Calculated properties

FeRhCu4 (space group Amm2)
functional: DFT-PBEsol
volume: 12 Å³ per atom

ordered Cd0.25Zn0.75Se (space group #8), Mg substitutional on Zn (MgZn) (site 1 of 3), 1 out of 12
functional: HLE17
theoretical widest gap near the Fermi level: 1.990 eV
theoretical gap between filled and empty levels: 1.990 eV
lab value: Cd0.25Zn0.75Se (alloy, F-43m): band gap = 2.46 eV (film, 15 K, photoluminescence)

Au8In2Ge (space group #71)
functional: DFT-r2SCAN
interband ε2 (0.5 eV): 136
interband ε2 (0.75 eV): 86
interband ε2 (1 eV): 58
interband ε2 (1.25 eV): 39
interband ε2 (1.5 eV): 25
interband ε2 (2 eV): 17

Ba3In2O6 (space group #139)
functional: DFT-r2SCAN
energy above hull: 0.0 meV/atom
cohesive energy: 4.95 eV/atom
density: 6.41 g/cm³

Ag2AlTe3 (space group #9)
functional: r2SCAN+rVV10
shear modulus: 7.9 GPa
Young's modulus: 22.4 GPa
Poisson ratio: 0.42
density: 5.71 g/cm³
hydrostatic bulk modulus: 49.4 GPa
universal anisotropy index: 3.0

TaNbCAs (space group #186)
functional: DFT-r2SCAN
shear modulus: 135 GPa
Young's modulus: 337 GPa
Poisson ratio: 0.25
density: 10.5 g/cm³
hydrostatic bulk modulus: 223 GPa
universal anisotropy index: 0.29

monoclinic HfO2 (space group P21/c), N on O's site next to Nb on Hf's site
functional: DFT-r2SCAN
remark: the host may rearrange around N_O–Nb_Hf(+4)
transition level above valence band (+5/+4): 0.10 eV
transition level above valence band (+4/+3): 0.36 eV

K3Ce2HfSe6 (space group #12)
functional: r2SCAN+rVV10
formation energy: -1.8 eV per atom

MnTi3V2(PO4)6 (space group #146)
functional: r2SCAN+U shifted to the HSE06 gap
refractive index at long wavelengths: 1.91
electronic permittivity: 3.64
refractive index at 589 nm: 1.73
birefringence at long wavelengths: 0.145
birefringence at 589 nm: 0.467
onset of direct absorption at 1 per μm: 1.73 eV

Al2(CN2)3 (space group #167), Er substitutional on Al (ErAl), Δμ from equilibrium with the host's decomposition products
functional: r2SCAN with HSE06 band edges
formation energy with Fermi level in mid gap: 0.56 eV

ordered GaSe0.25S0.75 (space group #65)
functional: PET-OMAD-S (machine-learned potential)
volume: 18 Å³ per atom

ordered In0.5Al0.5P (space group #156)
functional: GLLB-SC
theoretical smallest direct gap: 2.702 eV
lab value: In0.5Al0.5P (alloy, F-43m): smallest direct gap = 2.69 eV (film, 5 K)

ordered Ga0.25Al0.75N (space group #6), Al interstitial (Al_i), at the allowed chemical potentials that minimize its formation energy
functional: r2SCAN with HSE06 band edges
formation energy with Fermi level at valence band top (charge +3): -0.18 eV
formation energy with Fermi level at valence band top (charge -2): 20.86 eV

CuIn2AsSe2 (space group #119), -1.5% isotropic strain within the (001) plane
functional: PBEsol+SOC
lowest optical phonon at the zone centre (negative if imaginary): 41.07 cm⁻¹

MgRh2Zn2 (space group #127)
functional: DFT-r2SCAN
field gradient Vzz (Zn): -1.44 ×10²¹ V/m²
field gradient's asymmetry (Zn): 0.67
quadrupole coupling size (Zn): 4.25 MHz
highest NQR line (Zn): 1.19 MHz

ordered Sr0.5Ca0.5AuGe (space group #164)
functional: DFT-r2SCAN
shear modulus: 31.6 GPa
Young's modulus: 81.0 GPa
Poisson ratio: 0.28
density: 7.77 g/cm³
hydrostatic bulk modulus: 55.1 GPa
universal anisotropy index: 0.83

Pd8AsTe2 (space group #12)
functional: DFT-r2SCAN
states at Fermi level with spin-orbit coupling: 0.38 per eV per atom

wurtzite BeO (space group #186), V_Be-mediated Ti_Be diffusion, charge state 0
functional: DFT-r2SCAN
migration barrier (within the (0 0 1) plane): 2.40 eV
top of the highest hop in which the guest moves: 0.66 eV
upper bound on the migration barrier (in all three dimensions): 2.72 eV

SnGePb4 (space group P-3m1)
functional: DFT-PBEsol
volume: 36 Å³ per atom

ZnRh2Te4 (space group #227)
functional: r2SCAN+rVV10
field gradient Vzz (Zn): 0.00 ×10²¹ V/m²
field gradient Vzz (Rh): -5.48 ×10²¹ V/m²
field gradient's asymmetry (Rh): 0.00
field gradient Vzz (Te): 8.20 ×10²¹ V/m²
field gradient's asymmetry (Te): 0.00

ordered V3Sn0.75Ge0.25 (space group #47)
functional: DFT-r2SCAN
density: 7.25 g/cm³

rutile GeO2 (space group P42/mnm), Si on Ge's site next to a vacancy of Ge
functional: DFT-r2SCAN
remark: Si_Ge–v_Ge(-4) may not be converged; Si_Ge–v_Ge can rearrange into a lower defect
transition level above valence band (-3/-4): 1.28 eV

LiGdTe2 (space group #166)
functional: r2SCAN+rVV10
distance to the next valence band of its spin: 0.01 eV

Al0.625Ga0.375P/Al0.375Ga0.625P on GaP(001)
functional: HSE06 + spin-orbit coupling
electron barrier from the first layer into the second: 0.156 eV
hole barrier from the first layer into the second: -0.147 eV
theoretical first layer's gap: 2.206 eV
theoretical second layer's gap: 2.215 eV